DFT results

Calculations on AlSb in F$\bar{4}$3m (+3% equibiaxial strain in (110)) with PET-MAD-S 1.6 (machine-learned potential) yield a mean atomic volume of 30.8 Å3/atom. In the lab, unstrained AlSb (F-43m) shows a volume of 28.86 Å³/atom (diffraction).
With DFT-PBEsol, we obtain for fcc Hf a mean atomic volume of 21.4 Å3/atom. When Hf (P63/mmc) is measured, the volume is 22.35 Å³/atom (diffraction).
Calculations on Tl12Sb4Te3S9 in R3 with HSE06+D3 yield a mean atomic volume of 28.5 Å3/atom.
With DFT-r2SCAN, we obtain for Ta$_2$MoH$_2$ in C2 a mean atomic volume of 11.3 Å3/atom.
Calculations on Zn$_2$STe in R3m with Stillinger-Weber (force field) yield a mean atomic volume of 24.3 Å3/atom.
Calculations on Ca$_2$FeRuB$_2$ in P$\bar{4}$m2 with r2SCAN+rVV10 yield a mean atomic volume of 18.8 Å3/atom.
With DFT-PBE, we obtain for L12 ScAl$_3$ a mean atomic volume of 17.3 Å3/atom.
With DFT-PBE, we obtain for LiMgSi$_3$N$_5$ in P2$_1$ a mean atomic volume of 10.2 Å3/atom.
Calculations on ZrMoTe$_4$ in P$\bar{6}$m2 (+3% equibiaxial strain in (0001)) with DFT (LDA) yield a mean atomic volume of 27.8 Å3/atom.
With r2SCAN+rVV10, we obtain for HgB$_2$S$_4$ in Ama2 a mean atomic volume of 16.7 Å3/atom.
Calculations on SmVO$_4$ in P6$_2$22 with DFT-r2SCAN yield a mean atomic volume of 16.6 Å3/atom. In experiments on SmVO4 (I41/amd), the volume is 13.89 Å³/atom (diffraction).
With DFT-r2SCAN, we obtain for rock-salt ZrN in Fm$\bar{3}$m (-3% equibiaxial strain in (001)) a mean atomic volume of 11.5 Å3/atom. As measured, unstrained ZrN (Fm-3m) has a volume of 11.99 Å³/atom (diffraction).
With PBEsol+D3, we obtain for orthorhombic SiS$_2$ (+3.6% uniaxial deformation along [100]) a mean atomic volume of 23.0 Å3/atom. As measured, unstrained SiS2 (Ibam) has a volume of 24.65 Å³/atom (diffraction).
With r2SCAN+rVV10, we obtain for Cs$_4$TeS$_5$ in Cm a mean atomic volume of 34.6 Å3/atom.
Calculations on NbTiMo$_2$ in Fm$\bar{3}$m with PET-OMAD-S (machine-learned potential) yield a mean atomic volume of 15.8 Å3/atom.
With DFT-PBEsol, we obtain for ZnCdNi$_4$O$_8$ in F$\bar{4}$3m a mean atomic volume of 10.2 Å3/atom.